First-principles data

At the r²SCAN level, SrBeTh2N4 (space group Cmcm) shows an EFG Vzz (Sr) of -3.05 ×10²¹ V/m², a Sr quadrupolar asymmetry parameter ηQ of 0.37, a Sr quadrupolar coupling magnitude of 22.5 MHz, a position of the highest-frequency peak in the strontium NQR spectrum of 3.71 MHz, an EFG Vzz (Be) of -1.11 ×10²¹ V/m² and a Be quadrupolar asymmetry parameter ηQ of 0.23.
At the r2SCAN+SOC level, hole transport in AgIn3P2Te2 (space group P-4m2) (remark: The undoped crystal's own electrons and holes change the coefficient by 10 μV/K or more up to 10¹⁹ per cm³ at 600 K and up to 10²⁰ at 900 K, and the second set's often at heavier doping and lower temperature too. Those values, of which some even have their sign reversed, hang on the gap, and on giving electrons and holes the same relaxation time. r2SCAN usually makes a gap too narrow. HSE06 gives these bands a gap of 0.60 eV) shows a thermoelectric power at 900 K and a carrier density of 1e+18 cm⁻³ of -96 μV/K, a thermoelectric power at 900 K and a carrier density of 1e+19 cm⁻³ of 115 μV/K, a thermoelectric power at 900 K and a carrier density of 1e+20 cm⁻³ of 314 μV/K and a thermoelectric power at 900 K and a carrier density of 1e+21 cm⁻³ of 136 μV/K.
According to PBEsol, CuPtAl2 (space group Pmmm) has a frequency of the lowest Γ-point optical mode (negative values denote imaginary frequencies) of 102.1 cm^-1.
At the r²SCAN level, BaNiGe2 (space group R-3m) shows a cell volume per atom of 22.0 Å³ per atom.
According to r2SCAN+rVV10, the (100) surface plane of Cd4SeS3 (space group Pmn2_1) has a surface energy per unit area of 0.52 J m⁻².
According to r²SCAN, In5S5Br (space group Pmn21) has a lattice vibrational free energy at 50 K of 28 meV/atom, a lattice vibrational free energy at 100 K of 23 meV/atom, a lattice vibrational free energy at 200 K of -1 meV/atom, a lattice vibrational free energy at 298 K of -35 meV/atom, a lattice vibrational free energy at 600 K of -183 meV/atom and a lattice vibrational free energy at 1000 K of -438 meV/atom.
At the r2SCAN shifted to the HSE06 gap level, LiNbO3-type ZnSnO3 (space group R3c) shows a refractive index for 589 nm light polarised normal to the c axis of 2.03 and a n (E ∥ c, λ = 589 nm) of 2.00.
At the r²SCAN level, ZrNi2Ga3 (space group P6/mmm) shows a DOS at EF of 0.36 per eV per atom.
According to r2SCAN+SOC, YCu2ScO2Se2 (space group P4mm) (remark: The undoped crystal's own electrons and holes change the coefficient by 10 μV/K or more up to 10¹⁸ per cm³ at 900 K, and the second set's often at heavier doping and lower temperature too. Those values hang on the gap, and on giving electrons and holes the same relaxation time. r2SCAN usually makes a gap too narrow. HSE06 gives these bands a gap of 2.10 eV) has a Sa (undoped, 600 K) of 625 μV/K, a Sa (undoped, 900 K) of 382 μV/K, an undoped c-axis Seebeck coefficient at 600 K of -958 μV/K and an undoped c-axis Seebeck coefficient at 900 K of -734 μV/K.
At the r²SCAN level, Ni4GeSb (space group Cmcm) shows an unscreened intraband plasma energy of 3.54 eV, a minimum unscreened plasma energy over polarizations of 2.98 eV, a lowest plasmon excitation energy of 17.48 eV, a quasi-static Q_LSPR (−ε1/ε2) at 633 nm of 0.51, a solar absorptance αs (opaque) of 39 % and a daylight transmittance of a 10 nm film of 31 %.
According to r2SCAN+U, BaBi3Fe3TiO12 (space group R3) has an rms displacement of Ti along c at 298 K of 0.063 Å, a square root of the mean-square displacement (MSD) of Ti along an axis normal to c at 298 K of 0.068 Å, an rms displacement of O along c at 298 K of 0.085 Å and a square root of the mean-square displacement (MSD) of O along an axis normal to c at 298 K of 0.091 Å.
According to r²SCAN, Zr2NH2 (space group P-3m1) has an ε2 at 0.5 eV excluding the intraband (Drude) term of 43, an ε2 at 0.75 eV excluding the intraband (Drude) term of 36, an ε2 at 1 eV excluding the intraband (Drude) term of 26, an ε2 at 1.25 eV excluding the intraband (Drude) term of 21, an ε2 at 1.5 eV excluding the intraband (Drude) term of 17 and an ε2 at 2 eV excluding the intraband (Drude) term of 10.
At the r2SCAN+rVV10 level, (SF3)(BF4) (space group R3m) shows a G-modulus of 6 GPa and a Young modulus of 17 GPa.
According to r2SCAN with HSE06 band edges, N on O's site in alpha-ZnP2O6 (space group C2/c) (site 8f at 0.15 0.49 0.46) (remark: further charges may be stable) has an unpaired-spin count for q = 0 of 1 and an unpaired-spin count for q = -1 of 0.00.
At the evGW0 from r2SCAN level, wulfenite (PbMoO4) (space group I4_1/a) shows an evGW0 direct band gap of 4.78 eV.
According to r²SCAN, CaRh2Ge2 (space group P4/nmm) has a ⟨V_Bader⟩(Ca) of 13.3 Å^3, a ⟨V_Bader⟩(Rh) of 20.9 Å^3 and a ⟨V_Bader⟩(Ge) of 17.0 Å^3.
According to PBEsol+SOC, Ta4CoP (space group P4/mcc) has a resistivity temperature coefficient α at room temperature of 0.37 % per K, a resistivity ρ at T = 77 K of 23 micro-ohm cm, a ρ_wire (8 nm, 300 K, best of three axes) of 170 micro-ohm cm, a current-weighted carrier mean free path ℓ (300 K) of 3.7 nm, a τ_Drude (300 K) of 14 fs and an electronic thermal conductivity from the Wiedemann–Franz law at room temperature of 4.9 W m-1 K-1.
According to BEEF-vdW, Sr2Sb2O2S3 (space group C2/m) (+2.4% isotropic strain within the (001) plane) has a calculated smallest valence-to-conduction band gap at the same k-point of 1.216 eV. As measured, unstrained Sr2Sb2O2S3 (P21/c) has a band gap of 2.44 eV (powder, diffuse reflectance).
At the HSE06+SOC level, electron transport in CsCu2ICl2 (space group P2_1/m) shows a thermoelectric power at room temperature and a carrier density of 1e+18 cm⁻³ of -375 μV/K, a thermoelectric power at room temperature and a carrier density of 1e+19 cm⁻³ of -187 μV/K and a thermoelectric power at room temperature and a carrier density of 1e+20 cm⁻³ of -56 μV/K.
According to HSE06+SOC, electrons in BaSrNF (space group R3m) has a thermoelectric power at room temperature and a carrier density of 1e+18 cm⁻³ of -375 μV/K, a thermoelectric power at room temperature and a carrier density of 1e+19 cm⁻³ of -190 μV/K, a thermoelectric power at room temperature and a carrier density of 1e+20 cm⁻³ of -105 μV/K and a thermoelectric power at room temperature and a carrier density of 1e+21 cm⁻³ of -52 μV/K.
According to r2SCAN+rVV10, a Co substitutional on Cu (CoCu) in delafossite YCuO2 (space group R-3m) (1-in-7 replacement) has a calculated largest gap near EF of 2.272 eV and a calculated energy separation between the highest filled and lowest empty states of 2.272 eV. Experiment gives undoped YCuO2 (phase not stated) an optical gap of 3.5 eV.
At the r2SCAN+D3(BJ)-ATM level, La3BiO6 (space group R-3) shows an average ε∞ of 4.501, a mean long-wavelength refractive index of 2.122 and a signed birefringence (nε − nω) of -0.048.
According to r²SCAN, LiErP4O12 (space group C2/c) (600 K) has a κph of 1.7 W m-1 K-1, an isotopically pure lattice thermal conductivity of 1.7 W m-1 K-1, a lattice thermal conductivity κL for 100 nm grains of 1.5 W m-1 K-1, a thermal diffusivity due to phonons of 0.58 mm²/s, an isochoric heat capacity per unit volume of 2.89 MJ/(m³ K) and a mode-heat-capacity-weighted average anharmonic linewidth as a percentage of frequency of 4.0.
At the r²SCAN level, MnRuP (space group Pnma) shows a magnetic moment per atom of 0.00 μB per atom.
According to r2SCAN+rVV10, Sr3AsBrCl2 (space group P4/mmm) has a linear pressure coefficient of Eg of -72.3 meV/GPa, a calculated band gap volume deformation potential of 2.57 eV, a calculated volume deformation potential of the minimum direct band gap of 2.57 eV and an inverse volume compressibility of 35.6 GPa.
At the r2SCAN+rVV10 with HSE06 band edges level, interstitial H in BiAl2Se4 (space group P4/nnc) shows a (1+/1-) charge transition level above the VBM of 1.93 eV and a (1+/1-) charge transition level below the CBM of 1.09 eV.
According to r2SCAN shifted to the HSE06 gap, Sr2MnZrS5 (space group Cmc2_1) has a long-wavelength refractive index of 2.47, a high-frequency relative permittivity of 6.10, a refractive index at 589 nm of 2.72, a long-wavelength birefringence of 0.145, a refractive-index anisotropy at 589 nm of 0.203 and an absorption threshold for vertical transitions at α = 1 μm⁻¹ of 2.07 eV.
According to HSE06, Sr3ZnPtO6 (space group R-3c) has a calculated minimum direct energy gap of 4.49 eV, a calculated Eg^SOC of 4.28 eV and a calculated spin-orbit-corrected direct band-gap energy of 4.34 eV.
According to HSE06, C14H15N5O4 (space group P-1) has a calculated minimum direct energy gap of 1.95 eV and a calculated Eg^SOC of 1.95 eV.
At the r²SCAN level, LaPdCuAu (space group R3m) shows a DOS at EF of 0.35 per eV per atom.
At the r²SCAN level, Y3Mg3PtGe2 (space group P-62m) shows a ΔHf of -0.92 eV/atom.
According to r²SCAN, TaRh6Ir (space group P4/mmm) has a total DOS at the Fermi energy calculated with SOC of 1.00 per eV per atom and an E_coh (SOC) of 5.96 eV/atom.